Volume: theory against experiment

BaZnOS (Cmcm). Calculations give 19.53 Å³/atom with DFT-r2SCAN, 18.89 Å³/atom with DFT-PBEsol, 19.59 Å³/atom with DFT-HSE06, 19.56 Å³/atom with PBE0 and 20.82 Å³/atom with RPBE. Measurements give 19.47 Å³/atom (240 K, diffraction).

C6H4CdNO5P (P21/c). Calculations give 10.79 Å³/atom with r2SCAN+rVV10. Experiment gives 10.92 Å³/atom (293 K, diffraction).

neltnerite (CaMn6SiO12). Calculations give 10.66 Å³/atom with r2SCAN+U. In the lab it is 10.52 Å³/atom (diffraction).

K2U3O8(IO3)4 (P-1). Calculations give 16.75 Å³/atom with DFT-r2SCAN. In the lab it is 16.28 Å³/atom (293 K, diffraction).

C2H5Cu2N5O5S (P21/c). Calculations give 9.39 Å³/atom with r2SCAN+rVV10. In the lab it is 9.69 Å³/atom (293 K, diffraction).

Cd2GeAs4 (Pnma). Calculations give 24.3 Å³/atom with r2SCAN+rVV10 and 24.77 Å³/atom with DFT-r2SCAN. Experiment gives 24.12 Å³/atom (diffraction).

high-temperature cubic KClO4. Calculations give 16.65 Å³/atom with r2SCAN+rVV10 and 17.29 Å³/atom with DFT-r2SCAN. Measurements give 17.37 Å³/atom (diffraction).

delta-Er2S3 (P21/m). Calculations give 23.59 Å³/atom with rVV10, 23.08 Å³/atom with PBE0, 23.09 Å³/atom with DFT-HSE06, 23.35 Å³/atom with DFT-PBE and 21.67 Å³/atom with DFT (LDA). Measurements give 22.95 Å³/atom (diffraction).